{"formula": "intermetallic Sc₃MgRu₂", "sg": "P4/mmm, No. 123", "xc": "DFT-r2SCAN", "room-temperature resistivity [uOhm cm]": 12.0}
{"formula": "Ba₂CuO₂Cl", "sg": "R3̄m, No. 166", "lab value": "volume 24.99 Å³/atom (diffraction)", "xc": "DFT-HSE06", "volume per atom [A^3/atom]": 25.1}
{"formula": "TiNbSe₄ (titanium niobium selenide)", "sg": "P2/m, No. 10", "case": "under biaxial strain of +1% in the (001) plane", "xc": "r²SCAN+D3(BJ)", "wavenumber of the lowest-lying optical phonon at the Brillouin zone centre (negative if imaginary) [cm-1]": 101.6}
{"formula": "BaVO3", "sg": "Cm", "xc": "r²SCAN+U", "average Bader volume of Ba [Å3]": 21.9, "average Bader volume of V [Å3]": 6.8, "average Bader volume of O [Å3]": 12.7}
{"formula": "intermetallic MnPt₄Zn₅", "sg": "Pmma, No. 51", "xc": "DFT-r2SCAN", "absolute value of the spin moment μ_S at the Mn site (SOC included) [μB]": 3.83}
{"formula": "intermetallic Fe₃Sn₂Pb", "sg": "Amm2, No. 38", "xc": "DFT-PBEsol", "density of electronic states g(E) within roughly 0.4 eV on either side of the Fermi level [states/eV per atom]": 0.872, "near-E_F spin polarization [%]": -27.81, "maximum zone-centre vibrational frequency of the computational cell [cm-1]": 252.9, "maximum local spin moment [μB]": 2.038, "ΔE_mix vs. P6/mmm FeSn and P6/mmm FePb [meV/atom]": 20.18}
{"formula": "Mg₅CdS₂Se₂Te₂", "sg": "P1, No. 1", "case": "in the Mg₅ZnS₂Se₂Te₂ lattice", "xc": "DFT-r2SCAN", "wavenumber of the lowest-lying optical phonon at the Brillouin zone centre (negative if imaginary) [cm-1]": 44.59}
{"formula": "LaNi₂AsN", "sg": "Cmcm, No. 63", "xc": "DFT-r2SCAN", "rms displacement of La along the a axis at 298 K [angstrom]": 0.068, "rms displacement u_rms of La along [010] at T = 298 K [angstrom]": 0.067, "r.m.s. amplitude of thermal vibration of La along the c-axis at T = 298 K [angstrom]": 0.068, "rms displacement of Ni along the a axis at 298 K [angstrom]": 0.083, "rms displacement u_rms of Ni along [010] at T = 298 K [angstrom]": 0.075, "r.m.s. amplitude of thermal vibration of Ni along the c-axis at T = 298 K [angstrom]": 0.076}
{"formula": "intermetallic Hf₂MnIr", "sg": "I4/mmm, No. 139", "xc": "WC", "density of electronic states g(E) within roughly 0.4 eV on either side of the Fermi level [states/eV per atom]": 0.403}
{"formula": "intermetallic FePt₃Ga", "sg": "C2/c, No. 15", "xc": "DFT-r2SCAN", "3d orbital population per Fe atom (occupied states)": 6.4, "mean energy of the filled iron 3d states measured from the Fermi level [eV]": -3.95, "5d orbital population per Pt atom (occupied states)": 9.0, "mean energy of the filled platinum 5d states measured from the Fermi level [eV]": -3.65, "4s orbital population per Ga atom (occupied states)": 1.2, "mean energy of the filled gallium 4s states measured from the Fermi level [eV]": -7.85}
{"formula": "alpha-Ta₃Ge", "xc": "DFT-HSE06", "volume per atom [A^3/atom]": 17.3}
{"formula": "ZrO₂–crystalline Nb₃AlN₄ interface", "xc": "DFT-r2SCAN", "remark": "a learned potential made the glass; this method failed its lab check", "effective work function of the metal on the dielectric [eV]": 3.771}
{"formula": "Na2BaSi2O6", "sg": "P21", "xc": "DFT-r2SCAN", "C11 [GPa]": 91.1, "C12 [GPa]": 28.7, "C13 [GPa]": 46.2, "C22 [GPa]": 118, "C23 [GPa]": 50.6, "C33 [GPa]": 114}
{"formula": "AgV₃O₈ (silver vanadium oxide)", "sg": "C2/m, No. 12", "xc": "r²SCAN shifted to the HSE06 gap", "long-wavelength refractive index": 2.56, "ε_∞": 6.53, "Δn (long-wavelength limit)": 0.404, "birefringence at 589 nm": 1.101, "direct absorption edge (α = 1 μm⁻¹) [eV]": 1.46}
{"formula": "MgAl2O4 spinel", "sg": "Fd-3m", "case": "+1.5% uniaxial strain along [111], other dimensions held", "lab value": "unstrained MgAl2O4 (spinel, Fd-3m): refractive index 1.719 (at 589 nm, natural mineral)", "xc": "DFT-PBEsol", "spectral reflectance at 589 nm [%]": 8.034, "refractive index at a wavelength of 589 nm": 1.791, "optical constant k at λ = 589 nm": 0.000, "refractive index at a wavelength of 193 nm": 2.036, "optical constant k at λ = 193 nm": 0.223}
{"formula": "SiTe2", "sg": "Ibam", "case": "+1.5% biaxial strain in the (001) plane", "xc": "r²SCAN+D3(BJ)", "volume per atom [A^3/atom]": 35.7}
{"formula": "Pd₅Cu₂Sb (palladium copper antimonide)", "sg": "Fmmm, No. 69", "case": "neutral missing Pd atom (site 1 of 3), relative to the pure elements, supercell of 32 atoms", "xc": "DFT-HSE06", "remark": "doubtful: it includes the strain energy of another functional's geometry", "energy of formation [eV]": 0.99}
{"formula": "bismuth nickel manganese oxide", "sg": "C2/c, No. 15", "xc": "r²SCAN+U", "closest Mn–O contact distance [angstrom]": 1.90, "closest Ni–O contact distance [angstrom]": 2.06, "closest Bi–O contact distance [angstrom]": 2.24}
{"formula": "Ge₇C₃", "sg": "Imm2, No. 44", "xc": "PET-MAD-S 1.6 (machine-learned potential)", "volume per atom [A^3/atom]": 15.7}
{"formula": "V4Pd5", "case": "(001) film, about 7 Å thick, with Pt for the outermost Pd", "xc": "DFT-r2SCAN", "remark": "doubtful: the cell isn't fully relaxed", "workfunction [eV]": 4.33}
{"formula": "Y₄Ti₃GeO₁₄", "sg": "R3̄m, No. 166", "xc": "DFT-r2SCAN", "average QTAIM charge of Y [e]": 2.26, "average QTAIM charge of Ti [e]": 2.39, "average QTAIM charge of Ge [e]": 2.55, "average QTAIM charge of O [e]": -1.34}
{"formula": "Ca8Mg2Zn", "sg": "C2/m", "xc": "DFT-r2SCAN", "remark": "metallic, and in good metals electrons carry most of the heat", "Pugh's ductility index (B/G)": 2.32, "v_l [km s⁻¹]": 4.32, "shear wave velocity [km s⁻¹]": 2.26, "average sound speed v_avg [km s⁻¹]": 2.53, "Θ_D [K]": 229, "minimal lattice thermal conductivity (k_min) [W/mK]": 0.46}
{"formula": "CrGeS3", "sg": "R-3", "xc": "DFT-HSE06", "calculated energy band gap of an isolated layer [eV]": 2.63}
{"formula": "C₁₅H₁₀BrClO₃", "sg": "P1̄, No. 2", "xc": "r²SCAN+rVV10 shifted to the HSE06 gap", "direct absorption edge (α = 1 μm⁻¹) [eV]": 4.30, "calculated optical absorption onset relative to E_g [eV]": 0.17, "direct absorption edge (α = 10 μm⁻¹) [eV]": 4.47, "direct absorption coefficient at 589 nm [per μm]": 0.00, "ideal solar cell efficiency for a 0.5 μm thick absorber with direct absorption only [%]": 0.0}